DFT results

Sc6Bi2SbS3 [C2/m, #12]
functional: PET-MAD-S 1.6 (machine-learned potential)
shear modulus (VRH average): 48.31 GPa
aggregate Young's modulus Y (VRH): 119.7 GPa
maximum zone-centre vibrational frequency of the computational cell: 285.9 cm⁻¹
Sc2BiS–Sc2SbS mixing energy (R-3m endmembers as reference): 8.911 meV atom⁻¹
Poisson's ratio νH in the Hill approximation: 0.239
vL (polycrystal): 4.919 km/s

ordered In0.5Ga0.25Al0.25Sb [P-4m2, #115]
functional: GGA-PBEsol
shear modulus (VRH average): 23.52 GPa
aggregate Young's modulus Y (VRH): 60.30 GPa
c11: 81.23 GPa
c12: 22.84 GPa
c13: 35.12 GPa
c33: 65.90 GPa

MgCd2SSe2 [Imm2, #44]
functional: r2SCAN meta-GGA
shear modulus (VRH average): 16.62 GPa
aggregate Young's modulus Y (VRH): 45.20 GPa
Poisson's ratio νH in the Hill approximation: 0.360
vL (polycrystal): 4.083 km/s
transverse elastic wave velocity in the polycrystal: 1.911 km/s

SiGe [P-3m1]
functional: GGA-PBEsol
shear modulus (VRH average): 53.06 GPa
aggregate Young's modulus Y (VRH): 130.6 GPa
energy relative to zinc blende: 10.30 meV atom⁻¹
Poisson's ratio νH in the Hill approximation: 0.231
empirical Vickers hardness estimate: 8.011 GPa
vL (polycrystal): 6.213 km/s

MgTi3N [Pm-3m, #221]
functional: PET-OMat-S (machine-learned potential)
shear modulus (VRH average): 76.07 GPa
aggregate Young's modulus Y (VRH): 192.9 GPa
c11: 237.2 GPa
c12: 89.56 GPa
c44: 77.61 GPa
Poisson's ratio νH in the Hill approximation: 0.268

RhSBr [P3m1]
functional: rev-vdW-DF2
shear modulus (VRH average): 19.43 GPa
aggregate Young's modulus Y (VRH): 50.00 GPa
c11: 123.5 GPa
c12: 34.80 GPa
c13: 21.19 GPa

YCu2Al [R-3m]
functional: PET-MAD-S 1.6 (machine-learned potential)
shear modulus (VRH average): 43.83 GPa
aggregate Young's modulus Y (VRH): 110.7 GPa
c11: 173.6 GPa
c12: 54.35 GPa
c13: 54.70 GPa
c33: 78.42 GPa

SrCaMg4O6 [C2/m]
functional: SevenNet-l3i5 (machine-learned potential)
shear modulus (VRH average): 63.07 GPa
aggregate Young's modulus Y (VRH): 159.2 GPa
maximum zone-centre vibrational frequency of the computational cell: 564.5 cm⁻¹
Poisson's ratio νH in the Hill approximation: 0.262
vL (polycrystal): 7.325 km/s
transverse elastic wave velocity in the polycrystal: 4.158 km/s

Y4Ga2O [I4/mmm, #139]
functional: MACE-MPA-0 (machine-learned potential)
shear modulus (VRH average): 37.39 GPa
aggregate Young's modulus Y (VRH): 95.36 GPa
c11: 139.4 GPa
c12: 47.94 GPa
c13: 45.75 GPa
c33: 91.98 GPa

Cu2Ga2O5 [R3m, #160]
functional: SevenNet-l3i5 (machine-learned potential)
shear modulus (VRH average): 24.18 GPa
aggregate Young's modulus Y (VRH): 69.17 GPa
c11: 203.2 GPa
c12: 160.3 GPa
c13: 131.3 GPa
c33: 245.4 GPa

YHfAl6 [P-6m2, #187]
functional: PET-OMat-S (machine-learned potential)
shear modulus (VRH average): 44.06 GPa
aggregate Young's modulus Y (VRH): 112.4 GPa
c11: 125.9 GPa
c12: 57.50 GPa
c13: 62.18 GPa
c33: 137.6 GPa

Sr2Pd2FeRuGe4 [C222, #21]
functional: SevenNet-l3i5 (machine-learned potential)
shear modulus (VRH average): 29.55 GPa
aggregate Young's modulus Y (VRH): 78.11 GPa
maximum zone-centre vibrational frequency of the computational cell: 213.3 cm⁻¹
SrPdRuGe2–SrPdFeGe2 mixing energy (I-4m2 endmembers as reference): 3.041 meV atom⁻¹
Poisson's ratio νH in the Hill approximation: 0.322
vL (polycrystal): 3.985 km/s

TaNbNi3 [P21/m, #11], m/n superlattice, m = 2, n = 2
functional: MACE-MPA-0 (machine-learned potential)
shear modulus (VRH average): 70.73 GPa
aggregate Young's modulus Y (VRH): 186.5 GPa
Poisson's ratio νH in the Hill approximation: 0.319
vL (polycrystal): 4.966 km/s
transverse elastic wave velocity in the polycrystal: 2.562 km/s
elastic Debye temperature θD: 355.5 K

fcc Ar [Fm-3m, #225]
functional: DFT-LDA
shear modulus (VRH average): 3.33 GPa
aggregate Young's modulus Y (VRH): 8.67 GPa
c11: 9.90 GPa
c12: 5.95 GPa
c44: 4.72 GPa
measured: shear modulus = 1 GPa (solid, 76.8 K, Hill average of single-crystal elastic constants), Young's modulus = 3.5 GPa (solid, 0 K), C11 = 4.24 GPa (fcc, 10 K), C12 = 1.49 GPa (single crystal, 82 K, Brillouin scattering), C44 = 1.17 GPa (single crystal, 82 K, Brillouin scattering)

HgIn2PbBr4 [C2/m, #12]
functional: GGA-PBEsol
shear modulus (VRH average): 8.24 GPa
aggregate Young's modulus Y (VRH): 21.89 GPa
Poisson's ratio νH in the Hill approximation: 0.328
vL (polycrystal): 2.243 km/s
transverse elastic wave velocity in the polycrystal: 1.135 km/s
elastic Debye temperature θD: 120.5 K

CoPd2PtNi4 [P4/mmm, #123]
functional: SevenNet-l3i5 (machine-learned potential)
shear modulus (VRH average): 69.56 GPa
aggregate Young's modulus Y (VRH): 187.5 GPa
c11: 278.8 GPa
c12: 171.3 GPa
c13: 180.1 GPa
c33: 232.5 GPa

Co2Ni3Al3 [P4/mmm]
functional: PET-OMat-S (machine-learned potential)
shear modulus (VRH average): 60.68 GPa
aggregate Young's modulus Y (VRH): 161.9 GPa
Poisson's ratio νH in the Hill approximation: 0.334

W2Co3Al3 [P4mm, #99]
functional: MACE-MPA-0 (machine-learned potential)
shear modulus (VRH average): 82.82 GPa
aggregate Young's modulus Y (VRH): 214.6 GPa
c11: 244.5 GPa
c12: 150.5 GPa
c13: 137.4 GPa
c33: 234.3 GPa

CsZnP [P63/mmc]
functional: PET-OMat-S+D3(BJ) (machine-learned potential)
shear modulus (VRH average): 21.69 GPa
aggregate Young's modulus Y (VRH): 54.46 GPa
c11: 92.85 GPa
c12: 30.65 GPa
c13: 9.56 GPa
c33: 61.89 GPa

ordered Mg0.5Hg1.5IrCu3 [R3m, #160]
functional: PET-MAD-S 1.6 (machine-learned potential)
shear modulus (VRH average): 46.10 GPa
aggregate Young's modulus Y (VRH): 123.8 GPa
maximum zone-centre vibrational frequency of the computational cell: 312.0 cm⁻¹
Mg2IrCu3–Hg2IrCu3 mixing energy (R-3m endmembers as reference): -22.30 meV atom⁻¹
Poisson's ratio νH in the Hill approximation: 0.343
vL (polycrystal): 3.861 km/s

HgZn2Te3 [C2221, #20]
functional: Stillinger-Weber (force field)
shear modulus (VRH average): 18.28 GPa
aggregate Young's modulus Y (VRH): 48.86 GPa
Poisson's ratio νH in the Hill approximation: 0.337
vL (polycrystal): 3.359 km/s
transverse elastic wave velocity in the polycrystal: 1.667 km/s
elastic Debye temperature θD: 179.2 K

NbSi4C5 [R3m, #160]
functional: MACE-MPA-0 (machine-learned potential)
shear modulus (VRH average): 102.2 GPa
aggregate Young's modulus Y (VRH): 257.8 GPa
c11: 345.0 GPa
c12: 115.2 GPa
c13: 85.41 GPa
c33: 356.1 GPa

AgInSnTe3Se [P1, #1]
functional: GGA-PBEsol
shear modulus (VRH average): 14.52 GPa
aggregate Young's modulus Y (VRH): 37.15 GPa
maximum zone-centre vibrational frequency of the computational cell: 206.7 cm⁻¹
AgInSnTe4–AgInSnSe4 mixing energy (I-4 endmembers as reference): 4.674 meV atom⁻¹
Poisson's ratio νH in the Hill approximation: 0.279
vL (polycrystal): 2.807 km/s

Rb2CdI3Cl [Immm, #71]
functional: GGA-PBEsol
shear modulus (VRH average): 5.02 GPa
aggregate Young's modulus Y (VRH): 13.62 GPa
Poisson's ratio νH in the Hill approximation: 0.356
vL (polycrystal): 2.322 km/s
transverse elastic wave velocity in the polycrystal: 1.097 km/s